Simulation summary

r2SCAN+rVV10 gives monoclinic CsNaSn<sub>2</sub>Se<sub>5</sub> (space group Cc, monoclinic) an energy of formation of -0.80 eV/atom. r2SCAN meta-GGA gives monoclinic Rb<sub>2</sub>Nb<sub>3</sub>Tc<sub>3</sub>Te<sub>6</sub> (space group Pm, monoclinic) an energy above competing phases of 42 meV/atom and a cohesive energy of 4.47 eV/atom. HSE03 gives trigonal ScInAlN<sub>3</sub> (space group P3m1, trigonal) (+3% strain along the [0001] axis, no transverse cell relaxation) a theoretical smallest direct gap of 3.096 eV. DFT (PBEsol) gives orthorhombic Th<sub>2</sub>RhSi<sub>3</sub> (space group Imm2, orthorhombic) a ratio of the highest to the lowest resistivity by direction of 2.22, a phonon-limited resistivity at 300 K along the best direction of 30.62 μΩ cm, a resistivity at 300 K of a square wire 8 nm wide of 44.7 μΩ cm, a Drude lifetime of the electrons at 300 K of 13.0 fs, a plasma energy in PBEsol of 3.02 eV and a phonon-limited resistivity at 77 K by Ziman's formula of 6.68 μΩ cm. r2SCAN, of the electrons alone predicts that orthorhombic ZnSe<sub>2</sub>S (space group Ama2, orthorhombic) has a refractive index of 2.696 and a birefringence of 0.608. DFT (PBEsol) gives cubic LaH<sub>2</sub> (under biaxial strain of +0.5% in the (001) plane) a theoretical band gap of 0.00 eV. As measured, unstrained LaH2 (Fm-3m) has a band gap of 0 eV (a metal, no gap). HSE06 under pressure (with r2SCAN's cells and pressures) predicts that tetragonal CsLi<sub>2</sub>BP<sub>2</sub> (space group I4/mmm, tetragonal) has a HSE06 gap's slope with the logarithm of the volume of 0.87 eV and a least direct HSE06 gap's slope with the logarithm of the volume of 0.78 eV. DFT (PBE) predicts that tetragonal CsFeNbO<sub>4</sub> (space group I-4, tetragonal) has a largest atomic moment of 3.11 μB, a magnetisation of 0.29 T, a size of the spin polarisation at Fermi level of 100 % and a lead of parallel spins over the best other order of 34 meV per magnetic atom. r2SCAN with spin-orbit coupling gives half-Heusler HfIrAs a band gap by r2SCAN with spin-orbit coupling of 0.00 eV and a topological band gap by r2SCAN of 0.00 eV. r2SCAN meta-GGA predicts that WSiC2 (space group P3m1) (on the lattice of WAlC2) has a resistivity times mean free path, ρλ (in the basal plane) of 19.05 10⁻¹⁶ Ω m² and a resistivity times mean free path, ρλ (along c) of 22.62 10⁻¹⁶ Ω m². r2SCAN meta-GGA gives monoclinic Cs<sub>2</sub>SnTe<sub>3</sub> (space group C2/m, monoclinic) a density of 4.29 g/cm³, an energy above competing phases of -7 meV/atom and a cohesive energy of 2.80 eV/atom. r2SCAN meta-GGA gives tetragonal YNbO<sub>4</sub> (space group I4<sub>1</sub>/amd, tetragonal) an energy of formation of -3.34 eV/atom. DFT (PBE) gives cubic K<sub>4</sub>Cl<sub>3</sub>F (space group Pm-3m, cubic) a shear modulus (Hill average) of 10.13 GPa, a Young's modulus (Hill average) of 25.53 GPa, a highest zone-centre vibration of the computed cell of 165.5 cm⁻¹, a Poisson's ratio (Hill average) of 0.261, a longitudinal speed of sound in a polycrystal of 4.013 km/s and a transverse speed of sound in a polycrystal of 2.283 km/s. r2SCAN+U gives tetragonal BaV<sub>6</sub>O<sub>12</sub> (space group I4/m, tetragonal) (remark: the magnetic order is undecided) a net moment of 0.42 μB/atom. DFT (PBEsol) predicts that a (010)-oriented monoclinic Ge<sub>2</sub>SiN<sub>4</sub> surface (space group P2<sub>1</sub>/m, monoclinic) (film 6.1 angstroms in thickness) (remark: doubtful: it includes the strain energy of another functional's geometry) has a surface energy of 2.24 J/m2. r2SCAN meta-GGA predicts that tetragonal TiWGe<sub>2</sub> (space group P4mm, tetragonal) has a phonon-limited resistivity at 300 K of 18.1 μΩ cm. r2SCAN+rVV10 predicts that MnO(H2AsO4)(OH) (space group P21) has a density of 3.64 g/cm³, an energy above competing phases of 46 meV/atom and a cohesive energy of 4.15 eV/atom. DFT (PBEsol) gives zincite (ZnO) (under biaxial strain of +0.5% in the (0001) plane) a transverse speed of sound in a polycrystal of 2.644 km/s and an elastic Debye temperature of 389.4 K. Experiment gives unstrained ZnO (wurtzite, P63mc) a transverse speed of sound of 2945 m/s and a Debye temperature of 415.8 K (single crystal, 293 K, from elastic constants, ultrasonic pulse). DFT (PBE) predicts that tetragonal ordered In<sub>0.5</sub>Ga<sub>0.5</sub>N (space group I-42d, tetragonal) has a theoretical smallest direct gap of 0.312 eV. As measured, In0.5Ga0.5N (alloy, wurtzite, P63mc) has a band gap of 1.75 eV (film, 295 K, optical absorption). r2SCAN meta-GGA predicts that FeAu(CN)2 (space group R3m) has a net moment of 0.50 μB/atom. PBEsol with the coupling to phonons gives TlSnS2 (space group P-3m1) a Sommerfeld coefficient γ of 7.75 mJ/(mol K²). DFT (PBE) gives the (11-20) surface of LiGaAsI (space group R3m) (8.3 Å film) a mean distance to the nearest neighbour of 2.559 Å, a distance between the film's outermost nuclei of 6.965 Å and a shortest distance between two atoms of 2.384 Å. r2SCAN meta-GGA gives cubic CrO<sub>2</sub> (space group Pa-3, cubic) a density of 5.32 g/cm³, an energy above competing phases of 167 meV/atom, a cohesive energy of 5.07 eV/atom and a states at Fermi level of 0.15 per eV per atom. As measured, CrO2 (P42/mnm) has a density of 4.9 g/cm³ and a cohesive energy of 5.16 eV per atom. r2SCAN meta-GGA gives tetragonal NaTlS<sub>2</sub> (space group I4/mcm, tetragonal) a net moment of 0.00 μB/atom.